Calculated properties

Formula; Space group; System; expt.; Theory; Result
MnRh4Zn3; Pmmm; -; -; GGA-PBEsol; "plasma energy (carriers by spin, majority) 2.7 eV; states at Fermi level (carriers by spin, majority) 0.29 per eV per atom; electron phonon coupling lambda (carriers by spin, majority) 0.26; transport electron phonon coupling (carriers by spin, majority) 0.27; plasma energy (carriers by spin, minority) 3.5 eV; states at Fermi level (carriers by spin, minority) 0.22 per eV per atom"
SiCl3; R-3; -; -; HSEsol; "theoretical smallest direct gap 6.493 eV; median energy of the optical transitions 11.02 eV"
InGa4N3As2; R3m; -; -; GGA-PBEsol; lowest optical phonon at the zone centre (negative if imaginary) 37.94 cm⁻¹
HfGeSi2O8; Immm; -; -; GGA-PBEsol; "hole mass (harmonic mean over directions) 1.534 m_e; shear modulus (Hill average) 135.8 GPa; Young's modulus (Hill average) 345.2 GPa; Poisson's ratio (Hill average) 0.271; longitudinal speed of sound in a polycrystal 8.231 km/s"
ScIrGa2; Cmcm; uniaxially strained by -3% along [010]; -; PET-OMat-S (machine-learned potential); "energy relative to the unstrained cell 5.670 meV/atom; uniaxial stress, positive in tension -3.488 GPa"
BaSrFe4O8; Cmc21; -; BaSrFe4O8 (P-31m): volume 14.88 Å³/atom (diffraction); r2SCAN+U; volume 14.8 Å³ per atom
wurtzite-derived beta-CuGaO2; -; -; CuGaO2 (R-3m): density 6.034 g/cm³ (X-ray); r²SCAN; "energy above hull 174 meV/atom; cohesive energy 4.44 eV/atom; density 5.76 g/cm³"
Y4AgTe3; Cmmm; -; -; r2SCAN+rVV10; "interband ε2 (0.5 eV) 34; interband ε2 (0.75 eV) 30; interband ε2 (1 eV) 21; interband ε2 (1.25 eV) 14; interband ε2 (1.5 eV) 11; interband ε2 (2 eV) 7.7"